compound, symmetry, system, method, incompressibility [GPa], lab value
BaCu2Se2, I4/mmm, -, PBEsol, 65, -
Tl2Pt3S4, Immm, -, r2SCAN+rVV10, 84, -
Cu2RhAg, P3m1, -, PET-OMat-S (machine-learned potential), 145, -
CsNa3Th2F12, P-3, -, r2SCAN, 44, -
Zr2BeSiS, P-6m2, -, r2SCAN, 137, -
Gd2Cl3, C2/m, -, r2SCAN+rVV10, 33, -
galena (PbS), Fm-3m, at 1 GPa, PET-OMAD-S (machine-learned potential), 56, "PbS (galena, Fm-3m) at ambient pressure: bulk modulus = 62.2 GPa (single crystal, 298 K, from single-crystal elastic constants)"
cubic diamond (carbon), -, pressurized to 8 GPa, PBE, 463, "C (diamond, Fd-3m) at ambient pressure: bulk modulus = 433 GPa"
Cu2HfGa, Fm-3m, -, r2SCAN, 149, -
perovskite potassium magnesium trifluoride, Pm-3m, -, PBE, 67, bulk modulus = 75.1 GPa (adiabatic)
Li2CdSiO4, I-42m, -, r2SCAN, 89, -
SnSi7Ge7C, R3m, -, LDA, 86, -
Li2AuGe, F-43m, -, PBEsol, 72, -
α-copper gallium oxide, -, pressurized to 5 GPa, PET-OMAD-S (machine-learned potential), 185, "CuGaO2 (delafossite, R-3m) at ambient pressure: bulk modulus = 202 GPa (powder)"
CeGdNiCu, Amm2, -, r2SCAN, 59, -
RhSiP, Pmn21, -, r2SCAN, 176, -